{"formula": "SiO2", "sg": "C2", "xc": "Tersoff (force field)", "volume [Å³/atom]": 19, "experimental value": "SiO2 (P3221): volume = 12.56 Å³/atom (298 K, diffraction)"}
{"formula": "NaNbTe2", "sg": "P6_3/mmc", "xc": "r²SCAN", "density [g/cm³]": 6.04, "energy above competing phases [meV/atom]": 6, "cohesive energy [eV/atom]": 3.78}
{"formula": "Zr2PdN", "sg": "Cmcm", "xc": "GGA-PBEsol", "lowest plasma frequency of any direction [eV]": 3.47, "highest plasma frequency of any direction [eV]": 4.71, "root-mean-square Fermi velocity [10⁵ m/s]": 3.16, "resistivity times mean free path [10⁻¹⁶ Ω m²]": 10.9, "resistivity times mean free path, along the best axis [10⁻¹⁶ Ω m²]": 8.5, "resistivity times mean free path, along the worst axis [10⁻¹⁶ Ω m²]": 13.6}
{"formula": "tetragonal BaO2", "sg": "I4/mmm", "case": "+2.4% biaxial strain in the (001) plane", "xc": "vdW-DF2", "energy relative to the unstrained cell [meV/atom]": 9.684, "mean in-plane stress, positive in tension [GPa]": 3.358}
{"formula": "MoCo2ZnAl4", "sg": "I4/mmm", "xc": "r²SCAN", "formation energy [eV/atom]": -0.4}
{"formula": "K2Ag2IrO4", "sg": "C2/m", "xc": "r²SCAN", "volume [Å³/atom]": 20}
{"formula": "zinc-blende gallium arsenide", "case": "uniaxial strain ε = -2.4% along [110]", "xc": "GFN1-xTB (tight binding)", "lowest optical phonon at the zone centre (negative if imaginary) [cm⁻¹]": 213.3}
{"formula": "Tl4(CO3)Cl2", "sg": "Amm2", "xc": "r²SCAN+rVV10", "density [g/cm³]": 7.07, "energy above competing phases [meV/atom]": 33, "cohesive energy [eV/atom]": 4.03}